In experiments on Rb3Ta(O2)4 (I-42m), the highest zone-centre phonon is 831 cm⁻¹ (powder, room-temperature Raman). With r2SCAN meta-GGA, we obtain for rubidium tetraperoxotantalate (Rb3Ta(O2)4) in I-42m, #121 (remark: without LO-TO splitting) a highest phonon wavenumber at q = 0 (without LO–TO splitting) of 901 cm^-1.

With r2SCAN meta-GGA, we obtain for lithium metagermanate (Li2GeO3) in Cc, #9 (remark: without LO-TO splitting) a highest phonon wavenumber at q = 0 (without LO–TO splitting) of 809 cm^-1.

Experiment gives MgTiO3 (R-3) a highest zone-centre phonon of 714 cm⁻¹ (powder, 293 K, Raman spectroscopy). Calculations on geikielite (magnesium metatitanate) with PET-OMAD-S (machine-learned potential) (remark: without LO-TO splitting) yield a highest phonon wavenumber at q = 0 (without LO–TO splitting) of 695 cm^-1.

Calculations on N2NbTi in P-3m1, #164 with DFT (PBEsol) (remark: without LO-TO splitting) yield a highest phonon wavenumber at q = 0 (without LO–TO splitting) of 691 cm^-1.

Experiment gives SrS (Fm-3m) a zone-centre TO phonon of 185 cm⁻¹. With DFT (PBEsol), we obtain for NaCl-type strontium sulphide (remark: without LO-TO splitting) a highest phonon wavenumber at q = 0 (without LO–TO splitting) of 185 cm^-1.

With DFT (PBEsol), we obtain for Al6Ru in R-3, #148 (remark: without LO-TO splitting) a highest phonon wavenumber at q = 0 (without LO–TO splitting) of 393 cm^-1.

With DFT (PBEsol), we obtain for AlCTiW in P63mc, #186 (remark: without LO-TO splitting) a highest phonon wavenumber at q = 0 (without LO–TO splitting) of 705 cm^-1.

Calculations on cubic sodium antimonide in Fm-3m, #225 with DFT-LDA (remark: without LO-TO splitting) yield a highest phonon wavenumber at q = 0 (without LO–TO splitting) of 174 cm^-1.

Calculations on ordered Cd0.5Zn0.5S in P-4m2, #115 (biaxial ε∥ = -2.4%, (001) plane) with PET-OMAD-S+D3(BJ) (machine-learned potential) (remark: without LO-TO splitting) yield a highest phonon wavenumber at q = 0 (without LO–TO splitting) of 329 cm^-1.

Calculations on blue gold (AuIn2) (+3% (111) biaxial strain, out-of-plane dimension fixed) with PET-MAD-S 1.6 (machine-learned potential) (remark: without LO-TO splitting) yield a highest phonon wavenumber at q = 0 (without LO–TO splitting) of 102 cm^-1.

Calculations on AlNb in P-3m1, #164 with SevenNet-l3i5 (machine-learned potential) (remark: without LO-TO splitting) yield a highest phonon wavenumber at q = 0 (without LO–TO splitting) of 370 cm^-1.

With PET-OMat-S (machine-learned potential), we obtain for PtCuAl3 in P3m1 (remark: without LO-TO splitting) a highest phonon wavenumber at q = 0 (without LO–TO splitting) of 352 cm^-1.

Calculations on HfSSe in P3m1 (-3% biaxial strain in the (0001) plane) with rev-vdW-DF2 (remark: without LO-TO splitting) yield a highest phonon wavenumber at q = 0 (without LO–TO splitting) of 312 cm^-1.

With DFT (PBEsol), we obtain for AlB2-type VB2 in P6/mmm (+1.5% uniaxial strain along [11-20]) (remark: without LO-TO splitting) a highest phonon wavenumber at q = 0 (without LO–TO splitting) of 935 cm^-1.

Calculations on LiZr in Pm-3m, #221 with DFT (PBE) (remark: without LO-TO splitting) yield a highest phonon wavenumber at q = 0 (without LO–TO splitting) of 422 cm^-1.

With DFT (PBEsol), we obtain for cesium hexachlorotitanate (Cs2TiCl6) in Fm-3m, #225 (biaxial ε∥ = +1.6%, (001) plane) (remark: without LO-TO splitting) a highest phonon wavenumber at q = 0 (without LO–TO splitting) of 331 cm^-1.

Experiment gives HgSe (F-43m) at ambient pressure a highest zone-centre phonon of 132 cm⁻¹ (far-infrared reflectivity). Calculations on zinc blende mercuric selenide (P = 6 GPa) with DFT (PBEsol) (remark: without LO-TO splitting) yield a highest phonon wavenumber at q = 0 (without LO–TO splitting) of 154 cm^-1.

With DFT (PBEsol), we obtain for BGaP2 in P3m1, #156 (P = 3 GPa) (remark: without LO-TO splitting) a highest phonon wavenumber at q = 0 (without LO–TO splitting) of 723 cm^-1.

Calculations on Al3W2 in I4/mmm, #139 with DFT (PBEsol) (remark: without LO-TO splitting) yield a highest phonon wavenumber at q = 0 (without LO–TO splitting) of 356 cm^-1.

With DFT (PBEsol), we obtain for CMoTi in I-4m2, #119 (remark: without LO-TO splitting) a highest phonon wavenumber at q = 0 (without LO–TO splitting) of 771 cm^-1.

Calculations on O3-NaScO2 in R-3m with PET-OMAD-S (machine-learned potential) (remark: without LO-TO splitting) yield a highest phonon wavenumber at q = 0 (without LO–TO splitting) of 520 cm^-1.

In the lab, PbS (Fm-3m) shows a highest zone-centre phonon of 65.04 cm⁻¹ (300 K, zone-centre TO phonon). With DFT (PBEsol), we obtain for galena (lead(II) sulfide) (remark: without LO-TO splitting) a highest phonon wavenumber at q = 0 (without LO–TO splitting) of 71 cm^-1.

With PET-OMAD-S (machine-learned potential), we obtain for L12 Pd3Sn (remark: without LO-TO splitting) a highest phonon wavenumber at q = 0 (without LO–TO splitting) of 203 cm^-1.

When AgBr (Fm-3m) at ambient pressure is measured, the highest zone-centre phonon is 85 cm⁻¹ (25 K, far-infrared reflection). With PET-OMAD-S (machine-learned potential), we obtain for rock salt silver(I) bromide (P = 8 GPa) (remark: without LO-TO splitting) a highest phonon wavenumber at q = 0 (without LO–TO splitting) of 130 cm^-1.